DFT results

* Rh2BaF12 (P-1), chlorine substitutional on fluorine (ClF) (site 2 of 6), 1 of 24 replaced: r²SCAN+D3(BJ) unit-cell edge length a 4.890 Å, lattice parameter b 4.911 Å, c 9.170 Å, avg. dopant–NN distance 2.176 Å, ΔV/V (per-atom volumes) 3.374 %
* Ba2CoPtN (P4/mmm), at 2 GPa: DFT (PBEsol) unit-cell edge length a 5.538 Å, c 3.464 Å, D_calc 8.480 g cm⁻³, average nearest-neighbor distance 2.454 Å, minimum first-shell coordination distance d_min of Co 1.732 Å, maximum first-shell Co–neighbour separation r_max 1.732 Å
* VWS2Te2 (P-6m2), NM calculation: rev-vdW-DF2 unit-cell edge length a 3.345 Å, c 12.72 Å, D_calc 7.465 g cm⁻³, average nearest-neighbor distance 2.559 Å
* ordered Cd0.375Hg0.25Zn0.375S (P3m1), -0.5% uniaxial strain parallel to [0001]: DFT (r2SCAN) unit-cell edge length a 4.024 Å, c 26.56 Å, D_calc 5.309 g cm⁻³, average nearest-neighbor distance 2.434 Å, minimum first-shell coordination distance d_min of Zn 2.317 Å, maximum first-shell Zn–neighbour separation r_max 2.423 Å
* AlB2-type HfB2 (P6/mmm): r²SCANh unit-cell edge length a 3.133 Å, c 3.479 Å [lab value: a = 3.141 Å (hexagonal)]
* ErCsS2 (R-3m): DFT (PBEsol) unit-cell edge length a 4.043 Å, c 23.56 Å, D_calc 5.443 g cm⁻³, average nearest-neighbor distance 2.904 Å, average distance d_avg from Er to the 6 nearest atoms 2.729 Å [lab value: a = 4.039, c = 24.017 Å]
* perovskite ZrBaS3 (Pnma): r²SCAN-L unit-cell edge length a 7.126 Å, lattice parameter b 10.004 Å, c 7.011 Å [lab value: a = 7.06, b = 9.981, c = 7.025 Å (on the paper's own axes)]
* Sb4Se4TeS (P2/m): r²SCAN+D3(BJ) unit-cell edge length a 6.971 Å, lattice parameter b 4.043 Å, c 10.01 Å, D_calc 5.811 g cm⁻³, average nearest-neighbor distance 2.814 Å, conventional unit cell angle β 102.8 °
* 3R-WS2 (R3m), P = 1 GPa: r²SCAN+D3(BJ) unit-cell edge length a 3.163 Å, c 18.27 Å, D_calc 7.803 g cm⁻³, average nearest-neighbor distance 2.402 Å, minimum first-shell coordination distance d_min of S 2.402 Å, maximum first-shell S–neighbour separation r_max 2.402 Å [lab value: WS2 (3R, R3m) at ambient pressure: a = 3.16, c = 18.45 Å, density = 7.73 g/cm³]
* RuMgO4F (C2/m): DFT (r2SCAN) unit-cell edge length a 8.317 Å, lattice parameter b 7.076 Å, c 8.066 Å, D_calc 3.295 g cm⁻³, average nearest-neighbor distance 1.774 Å, conventional unit cell angle β 117.8 °
* CsCl-type CsI (Pm-3m), at 2 GPa: DFT (r2SCAN) unit-cell edge length a 4.433 Å, D_calc 4.953 g cm⁻³, average nearest-neighbor distance 3.839 Å, minimum first-shell coordination distance d_min of Cs 3.839 Å, maximum first-shell Cs–neighbour separation r_max 3.839 Å, volume strain ε_V -11.31 % [lab value: CsI (CsCl type (B2), Pm-3m) at ambient pressure: a = 4.56 Å (298 K); CsI (CsCl type, Pm-3m) at ambient pressure: density = 4.5 g/cm³ (single crystal)]
* TiBr2 (P-3m1): r²SCANh unit-cell edge length a 3.876 Å, c 6.507 Å [lab value: a = 3.629, c = 6.492 Å (CdI2 type)]
* VNiO4 (P2/c), P = 4.5 GPa: DFT (r2SCAN) unit-cell edge length a 4.273 Å, lattice parameter b 5.337 Å, c 4.769 Å, D_calc 5.303 g cm⁻³, average nearest-neighbor distance 1.819 Å, minimum first-shell coordination distance d_min of O 1.776 Å
* Cu4Ti2HfSi4 (Imm2), +0.5% (010) biaxial strain: DFT (r2SCAN) unit-cell edge length a 3.851 Å, lattice parameter b 6.254 Å, c 12.76 Å, D_calc 6.924 g cm⁻³, average nearest-neighbor distance 2.423 Å, minimum first-shell coordination distance d_min of Cu 2.274 Å
* Nb5Si3 (P63/mcm), cadmium substitutional on niobium (CdNb) (8-fold site), 1 of 20 replaced: DFT (r2SCAN) unit-cell edge length a 7.552 Å, c 5.285 Å, average bond length at the dopant site (8 nearest neighbors) 2.717 Å, ΔV/V (per-atom volumes) 0.516 %
* HgCs2Se2 (Pbam): BEEF-vdW unit-cell edge length a 8.553 Å, lattice parameter b 10.722 Å, c 4.924 Å [lab value: a = 8.185, b = 10.33, c = 4.711 Å (100 K, diffraction, on the paper's own axes)]
* SnLi2MgTe4 (I-4), P = 2 GPa: hybrid DFT (HSE06) unit-cell edge length a 6.314 Å, c 12.32 Å, D_calc 4.511 g cm⁻³, average nearest-neighbor distance 2.684 Å, minimum first-shell coordination distance d_min of Li 2.656 Å, maximum first-shell Li–neighbour separation r_max 2.712 Å
* Ga8Mn3Hf (P3m1): DFT (r2SCAN) (remark: doubtful: two programs disagree under PBEsol) unit-cell edge length a 5.219 Å, maximum first-shell Mn–neighbour separation r_max 3.228 Å
* HfBa2Se4 (P21/m): hybrid DFT (HSE06) unit-cell edge length a 7.468 Å, lattice parameter b 7.302 Å, c 9.164 Å, D_calc 5.391 g cm⁻³, average nearest-neighbor distance 2.712 Å, conventional unit cell angle β 108.6 °
* Cu3Ni6Ru4Co2 (C2/m): DFT (PBEsol) unit-cell edge length a 4.420 Å, lattice parameter b 7.667 Å, c 10.14 Å, D_calc 10.29 g cm⁻³, average nearest-neighbor distance 2.494 Å, conventional unit cell angle β 90.14 °
* ordered Zn0.5Hg0.5Se0.5Te0.5 (P3m1), -1.5% (001) biaxial strain: DFT (r2SCAN) unit-cell edge length a 4.257 Å, c 14.46 Å, D_calc 6.915 g cm⁻³, average nearest-neighbor distance 2.578 Å, minimum first-shell coordination distance d_min of Se 2.448 Å, maximum first-shell Se–neighbour separation r_max 2.668 Å
* CaSr3Ba3 (P63/m), sodium substitutional on calcium (NaCa), x_Na = 16.7%: DFT (r2SCAN) unit-cell edge length a 11.53 Å, c 7.097 Å, average bond length at the dopant site (12 nearest neighbors) 4.312 Å, ΔV/V (per-atom volumes) 0.077 %
* MoSi2-type Au2Al: DFT (r2SCAN) unit-cell edge length a 3.344 Å, c 8.792 Å, D_calc 14.22 g cm⁻³, average nearest-neighbor distance 2.735 Å
* GeBi2Te4 (R-3m): r²SCAN+rVV10 unit-cell edge length a 4.335 Å, c 42.08 Å [lab value: a = 4.322 Å (trigonal)]
* Sn3Sc5 (P63/mcm): hybrid DFT (HSE06) unit-cell edge length a 8.405 Å, c 6.094 Å [lab value: a = 8.35, c = 6.055 Å (diffraction)]
* Fe12BaO19 (P63/mmc): r²SCAN+D3 (remark: D3 may have made this false) unit-cell edge length a 5.860 Å, c 23.050 Å [lab value: a = 5.89, c = 23.19 Å (magnetoplumbite)]
* wurtzite BP (P63mc), -0.8% uniaxial strain parallel to [0001]: DFT (r2SCAN) unit-cell edge length a 3.189 Å, c 5.248 Å, D_calc 3.003 g cm⁻³, average nearest-neighbor distance 1.955 Å, minimum first-shell coordination distance d_min of B 1.955 Å, maximum first-shell B–neighbour separation r_max 1.966 Å [lab value: unstrained BP (sphalerite, F-43m): density = 2.9 g/cm³ (low-temperature form)]
* chalcopyrite CdSnP2 (I-42d): B3LYP unit-cell edge length a 6.022 Å, c 11.783 Å [lab value: a = 5.9, c = 11.513 Å (X-ray diffraction)]
* PuNa3O4 (Fmmm), +2.4% (001) biaxial strain: DFT (PBEsol) unit-cell edge length a 6.756 Å, lattice parameter b 9.830 Å, c 13.00 Å, D_calc 5.802 g cm⁻³, average nearest-neighbor distance 2.205 Å, minimum first-shell coordination distance d_min of Na 2.370 Å [lab value: PuNa3O4 (Fmmm): a = 13.302, b = 9.634, c = 6.651 Å (295 K, powder X-ray diffraction, on the paper's own axes)]
* NaI (Fm-3m): r²SCAN+rVV10 unit-cell edge length a 6.397 Å [lab value: a = 6.46 Å (rock-salt (B1), 298 K)]
* ordered Cd0.75Hg0.25Se (Pm), -2.4% (100) biaxial strain: DFT (r2SCAN) unit-cell edge length a 7.259 Å, lattice parameter b 4.251 Å, c 7.351 Å, D_calc 6.251 g cm⁻³, average nearest-neighbor distance 2.637 Å, minimum first-shell coordination distance d_min of Se 2.633 Å
* cubic Mg2Si: HSEsol unit-cell edge length a 6.310 Å [lab value: a = 6.351 Å]